[HSE06] tetragonal PbTiO₃, at a pressure of 10 GPa: computed Eg = 2.67 eV
[PBE] cubic Ti₃AlC (Pm3̄m): computed Eg = 0.00 eV
[WC] wurtzite-derived MgGeN₂, ε_[010] = +2%, uniaxial: computed Eg = 2.70 eV [experiment: MgGeN2 (Pna21): band gap 4.28 eV (film, optical transmittance)]
[DD-r2SCANH with spin-orbit coupling] triclinic Hg₂PtI₆ (P1̄): computed Eg = 2.18 eV
[HSE06] tetragonal Li₅H₃(OH)₂ (I4/mmm): computed Eg = 3.37 eV
[HSE06] tetragonal CuGaGe₂P₄ (I4̄): computed Eg = 1.39 eV
[r2SCAN+rVV10] half-Heusler PrPdBi (remark: 4f levels left out): computed Eg = 0.23 eV
[PBEsol] Ga4As3P (Cm), -3% biaxial strain in the (001) plane, other dimensions held: computed Eg = 0.74 eV [experiment: Ga4As3P (alloy, F-43m): band gap 1.72 eV (film, photoluminescence)]
[DD-r2SCANH with spin-orbit coupling] SrBe3O4 (P-62c): computed Eg = 7.40 eV
[PBE0] orthorhombic K₂CuSb (Cmcm), +1% (001) biaxial strain: computed Eg = 2.36 eV
[HSE06] rhombohedral HgI₂ (R3̄m): computed Eg = 2.55 eV [experiment: HgI2 (P42/nmc): band gap 2.13 eV]
[GW (G0W0@r2SCAN)] K5NaP2 (Pmmn): computed Eg = 1.16 eV
[HSE06] hexagonal SrO (P6₃/mmc): computed Eg = 4.53 eV [experiment: SrO (Fm-3m): band gap 5.8 eV]
[PBEsol] rhombohedral graphite (C), atomically thin sheet, 2-layer: computed Eg = 0.00 eV [experiment: C (graphene, P6/mmm): band gap 0.26 eV (film, epitaxial monolayer on SiC, substrate-induced gap)]
[r2SCAN] trigonal LuAl₂Si₂ (P3̄m1): computed Eg = 0.00 eV
[WC] trigonal AlGa₂N₃ (P3m1): computed Eg = 2.63 eV [experiment: AlGa2N3 (alloy, P63mc): band gap 4.09 eV (film, photoluminescence peak)]
[HSE06] cubic KVMoF₆ (F4̄3m): computed Eg = 3.67 eV
[PBEsol] cubic InSb (F4̄3m), in the GaSb lattice: computed Eg = 0.78 eV [experiment: unstrained InSb (sphalerite, F-43m): band gap 0.17 eV (300 K, direct)]
[HSE06] tetragonal RbClF₄ (I4/mcm): computed Eg = 5.53 eV
[PW91] CaGe (Cmcm): computed Eg = 0.00 eV
[revPBE] hexagonal W₂TaC₃ (P6̄m2): computed Eg = 0.00 eV
[HSE06+D3] Fe2P-type BaI₂: computed Eg = 3.78 eV
[GW (G0W0@r2SCAN)] Rb2Pt3S4 (Fmmm), start: r²SCAN: computed Eg = 2.51 eV
[HSEsol] TiZrSn2S8 (C2/m): computed Eg = 0.83 eV